First-principles data

r²SCAN gives ZnAl (space group R$\bar{3}$m) an ε′(633 nm) of -43 and an imaginary part of the dielectric function at 633 nm of 35.
HSE06 with spin–orbit coupling predicts that holes in GaAlN$_2$ (space group Pmc2$_1$) has a Seebeck coefficient (1e+18 cm⁻³ doping, 300 K) of 628 uV/K, a Seebeck coefficient (1e+19 cm⁻³ doping, 300 K) of 431 uV/K, a Seebeck coefficient (1e+20 cm⁻³ doping, 300 K) of 243 uV/K and a Seebeck coefficient (1e+21 cm⁻³ doping, 300 K) of 99 uV/K.
PBEsol predicts that AgCuCdSiSe$_4$ (space group I$\bar{4}$) has an average volume per atom of 23.4 Å³ per atom.
r²SCAN gives Gd$_2$MgSiO$_6$ (space group P2$_1$/c) a net magnetization of 0.00 μB per atom.
r²SCAN gives PdCuAu$_6$ (space group P4/mmm) a minimum Au–Au interatomic distance of 2.83 Å, a d$_{NN}$(Cu–Au) of 2.83 Å and a d$_{NN}$(Pd–Au) of 2.85 Å.
r²SCAN gives AlRuF6 (space group R-3) an average volume per atom of 11.4 Å³ per atom.
r2SCAN+rVV10 predicts that PuICl (space group C2/m) has an absolute local spin moment on Pu including SOC of 4.99 μB and a total spin magnetic moment with spin-orbit coupling of 5.86 μB per formula unit.
BEEF-vdW gives malayaite (CaSnSiO$_5$) an average volume per atom of 12.7 Å³ per atom. Measurements on it find a volume of 12.16 Å³/atom (diffraction).
r2SCAN+rVV10 predicts that an AgInTe$_2$(001) (I$\bar{4}$2d)/Ge(100) (Fd$\bar{3}$m) stack has a shortest interatomic distance across the interface of 2.66 Å.
r²SCAN gives NaTl$_3$Ce$_2$Se$_6$ (space group C2/m) a r2SCAN gap without SOC of 0.64 eV.
r2SCAN+rVV10 predicts that Ba$_3$Pd$_4$Sb$_4$ (space group Pmmm) has a Ba 5p orbital occupancy per atom of 6.0, a normalized first moment of the occupied Ba 5p projected density of states about E$_F$ of -13.42 eV, a Pd 4d orbital occupancy per atom of 9.5, a normalized first moment of the occupied Pd 4d projected density of states about E$_F$ of -2.72 eV, a Sb 5s orbital occupancy per atom of 1.7 and a normalized first moment of the occupied Sb 5s projected density of states about E$_F$ of -9.44 eV.
r²SCAN gives TaCoSb (space group F$\bar{4}$3m) a net magnetization of 0.00 μB per atom.